Simulation summary

O_F in SbOF3 (space group #2) (chemical potentials from equilibrium with the compound's decomposition products, position 2i, (x, y, z) = (0.23, 0.56, 0.52)) was studied in r²SCAN+rVV10 with HSE06 band edges (remark: further charges may be stable), where its defect formation energy with EF halfway between the VBM and CBM equals 1.25 eV.

La8Sc7SbO24(2 0 1) surface (space group #2) was studied in r²SCAN, where its γ_surf equals 0.94 J/m².

Ti2AuSn (space group #123) was studied in r²SCAN, where its 5p orbital population per Sn atom (occupied states) equals 3.2 and its centroid of the occupied Sn 5p PDOS (EF = 0) equals -3.74 eV.

Sr2MgAlN3 (space group #186) was studied in r²SCAN, where its theoretical band gap equals 1.17 eV.

Co3Pt5 (space group #65) was studied in r²SCAN, where its electronic density of states N(EF) with SO coupling equals 0.81 per eV per atom and its cohesive energy per atom with spin-orbit coupling (SOC) equals 5.06 eV/atom.

Ca2Mg3CdNiS7 (space group #1) was studied in HSE06, where its theoretical band gap equals 3.03 eV.

HgCdTe2 (space group P3m1) was studied in r²SCAN+rVV10, where its heat capacity per unit mass at 300 K equals 0.172 J/g·K.

Within r²SCAN+rVV10, AgI2Br (space group P21/c) is found to have a main component Vzz of the EFG tensor at Ag of -4.18 ×10²¹ V/m², a silver electric field gradient (EFG) asymmetry parameter of 0.53, a main component Vzz of the EFG tensor at Br of 27.9 ×10²¹ V/m², a bromine electric field gradient (EFG) asymmetry parameter of 0.15, an absolute value of the nuclear quadrupole coupling constant of bromine of 208 MHz and a highest Br NQR frequency of 105 MHz.

Ni4Zn3 (space group #148) was studied in r²SCAN (remark: elastically unstable), where its stiffness matrix element C11 equals 297 GPa, its stiffness matrix element C12 equals 146 GPa, its stiffness matrix element C13 equals 91.9 GPa, its stiffness matrix element C33 equals 347 GPa, its stiffness matrix element C44 equals 30.0 GPa and its stiffness matrix element C14 equals -38.1 GPa.

Within r²SCAN, the (101) surface of AgPN2 (space group I-42d) (remark: may be polar) is found to have a γ_surf of 1.56 J/m².

Within r²SCAN+rVV10, Zr2Co2In (space group #127) is found to have an E_form of -0.35 eV/atom.

Within r²SCAN, Sr2ScZrO6 (space group #14) is found to have an absolute value of the nuclear quadrupole coupling constant of scandium of 2.39 MHz, a highest Sc NQR frequency of 0.500 MHz, a main component Vzz of the EFG tensor at Zr of 1.32 ×10²¹ V/m², a zirconium electric field gradient (EFG) asymmetry parameter of 0.08, an absolute value of the nuclear quadrupole coupling constant of zirconium of 5.63 MHz and a highest Zr NQR frequency of 1.69 MHz.

Y2MgFeC (space group #123) was studied in r²SCAN, where its 4d orbital population per Y atom (occupied states) equals 2.3, its centroid of the occupied Y 4d PDOS (EF = 0) equals -1.73 eV, its 3d orbital population per Fe atom (occupied states) equals 6.7, its centroid of the occupied Fe 3d PDOS (EF = 0) equals -2.28 eV, its 2p orbital population per C atom (occupied states) equals 3.5 and its centroid of the occupied C 2p PDOS (EF = 0) equals -2.97 eV.

Within r²SCAN, Sr2Mg6Sn3 (space group #189) (remark: metallic, and in good metals electrons carry most of the heat) is found to have a K/μ of 1.50, a vl of 4.45 km/s, a transverse elastic wave velocity vt of 2.64 km/s, a mean sound velocity vm of 2.92 km/s, a characteristic Debye temperature Θ of 286 K and a minimum lattice thermal conductivity κ_min of 0.58 W m⁻¹ K⁻¹.

Co2Rh2Pt (space group #12) was studied in r²SCAN, where its ρ × λ (worst axis) equals 11.1 ×10⁻¹⁶ Ω m² and its current spin polarization equals -22 %.

Sc6Ru5As (space group #71) was studied in r²SCAN, where its R at λ = 450 nm equals 43 %, its R at λ = 550 nm equals 46 %, its R at λ = 633 nm equals 47 % and its R at λ = 650 nm equals 48 %.

Ti2Fe3Sn (space group P63/mmc) was studied in r²SCAN, where its stiffness matrix element C11 equals 249 GPa, its stiffness matrix element C12 equals 76.6 GPa, its stiffness matrix element C13 equals 65.1 GPa, its stiffness matrix element C33 equals 209 GPa and its stiffness matrix element C44 equals 43.1 GPa.

LiNbCl6 (space group R-3) was studied in r²SCAN+rVV10, where its distance between the nearest niobium and chlorine atoms equals 2.36 Å and its distance between the nearest lithium and chlorine atoms equals 2.56 Å.

Within r²SCAN+U+rVV10, Na2Mn2(C2O4)(SO3)2·2H2O (space group #15) is found to have a mean Mn spin magnetic moment including the spin polarization it induces of 5 Bohr magnetons.

Within HSE06, vaterite-type GdBO3 (space group #15) is found to have a theoretical band gap of 6.99 eV.

Within r²SCAN+rVV10, NaCeSe2 (space group #166) is found to have an E above hull of 0.0 meV/atom, an energy of cohesion of 4.67 eV/atom and a density ρ of 4.86 g/cc.

CsSmMnSe3 (space group #63) was studied in HSE06 (remark: 4f levels left out), where its theoretical smallest direct gap equals 2.95 eV.

Sr2CaMg2 (space group #127) was studied in r²SCAN, where its D(EF) equals 0.98 per eV per atom.

MgCo6P4 (space group #187) was studied in r²SCAN (remark: metallic, and in good metals electrons carry most of the heat), where its electronic part of the thermal conductivity at 300 K derived from the electrical resistivity via the W–F law equals 12 W m⁻¹ K⁻¹, its K/μ equals 2.12, its vl equals 7.16 km/s, its transverse elastic wave velocity vt equals 3.85 km/s, its mean sound velocity vm equals 4.30 km/s, its characteristic Debye temperature Θ equals 573 K and its minimum lattice thermal conductivity κ_min equals 1.7 W m⁻¹ K⁻¹.

MgInCrO4 (space group #91) was studied in r²SCAN+U, where its 5s orbital population per In atom (occupied states) equals 0.5, its occupied In 5s band center relative to the valence band maximum equals -5.26 eV, its 5p orbital population per In atom (occupied states) equals 0.7, its occupied In 5p band center relative to the valence band maximum equals -3.85 eV, its 3d orbital population per Cr atom (occupied states) equals 4.1 and its occupied Cr 3d band center relative to the valence band maximum equals -1.81 eV.

NaMnAs2O7 (space group #5) was studied in r²SCAN+U, where its total magnetic moment per atom equals 0.00 μB per atom.

La2Te4SO14 (space group #2) was studied in r²SCAN, where its stiffness matrix element C45 equals -1.0 GPa, its stiffness matrix element C46 equals 4.4 GPa and its stiffness matrix element C56 equals -0.7 GPa.

Co19Si8B4 (space group C2) was studied in r²SCAN, where its shortest B–B bond length equals 2.08 Å, its distance between the nearest cobalt and boron atoms equals 2.11 Å and its distance between the nearest cobalt and silicon atoms equals 2.20 Å.

Within r²SCAN+rVV10, GeS (space group #83) is found to have a theoretical smallest direct gap of 1.29 eV. As measured, GeS (Pnma) has a smallest direct gap of 1.6 eV (single crystal, room-temperature absorption).

In7P5S3 (space group #160) was studied in r²SCAN+rVV10, where its E_form equals -0.45 eV/atom.

SnGe2O6 (space group C2/c) (temperature: 300) was studied in Boltzmann equation in the hybrid HSE06, where its mean phonon thermal conductivity at 300 K from Boltzmann transport with the HSE06 hybrid functional equals 3.69 W m⁻¹ K⁻¹, its LTC in the most thermally resistive direction at 300 K from the phonon Boltzmann equation at the HSE06 level equals 2.66 W m⁻¹ K⁻¹, its lattice thermal conductivity anisotropy ratio κ_max/κ_min at 300 K (BTE, HSE06) equals 1.89, its average phonon linewidth as a percentage of frequency at 300 K from a BTE calculation at the HSE06 level equals 2.73 % and its wave-like tunneling fraction of κL at 300 K from the Boltzmann transport equation with HSE06 equals 10.52 %.

Within r²SCAN+D4, Na2TeSOF4 (space group #8) is found to have a theoretical lowest direct bandgap of 2.620 eV.